Calculated properties

At the r2SCAN, of the electrons alone level, LiCl3·2H2O in P2/m shows a double refraction of 0.627 and a refractive index (RI) of 1.717. According to DFT (PBEsol), Co2ScSi2 in I4/mmm has a DOS near E_F (about ±0.2 eV) of 0.512 states/eV per atom, a VRH shear modulus G of 96.60 GPa, a polycrystalline Young's modulus (Hill) of 243.9 GPa, a C11 of 270.0 GPa, a C12 of 125.1 GPa and a C13 of 113.0 GPa. According to r2SCAN meta-GGA, La2ScInO6 in R3 has a bulk modulus K of 133 GPa. At the r2SCAN+rVV10 level, NaLuS2 in R-3m, #166 shows a total magnetic moment per atom of 0.00 μB per atom. According to r2SCAN meta-GGA, K2NiF4-type Sr2ZrO4 has a computed E_gap of 3.77 eV. According to r2SCAN meta-GGA, LiCuAu2 in P4/mmm, #123 has a density ρ of 13.29 g cm⁻³, an energy relative to competing phases of -1 meV/atom, a cohesive energy per atom of 3.40 eV atom⁻¹ and a density of states at the Fermi level of 0.25 per eV per atom. According to r2SCANh, K2NiF4-type Ba2PbO4 has a volume of 17.6 Å³/atom. Experimentally, it has a volume of 17.53 Å³/atom (diffraction). According to r2SCAN+D4, BiSI in Pmmn, #59 has a ΔE_f of -0.46 eV atom⁻¹. In experiments on BiSI (Pnma), the formation enthalpy is -0.4018 eV/atom (powder, 298 K, decomposition pressure measurements). At the DFT (PBE) level, Ge3N4 in I-43d, #220 shows a low-frequency dielectric constant of 12.3. Measurements on Ge3N4 (amorphous) find a static permittivity of 8 (CVD film). At the PET-OMAD-S (machine-learned potential) level, BaAuAs in P6_3/mmc, #194 shows a volume of 26.7 Å³/atom. At the r2SCAN meta-GGA level, Cu5Zn4Ga in R-3m, #166 shows a hyperbolic window width ΔE of 0.00 eV, a chroma of 7, a L* value of 77, a color coordinate a* of 7, a color coordinate b* of -1 and a lowest of the three principal plasma energies of 8.98 eV. At the PET-OMat-S (machine-learned potential) level, rock salt BP shows a ΔE_f of 0.61 eV atom⁻¹. In experiments on BP (cubic, F-43m), the formation enthalpy is -27.6 kcal/mol (298 K).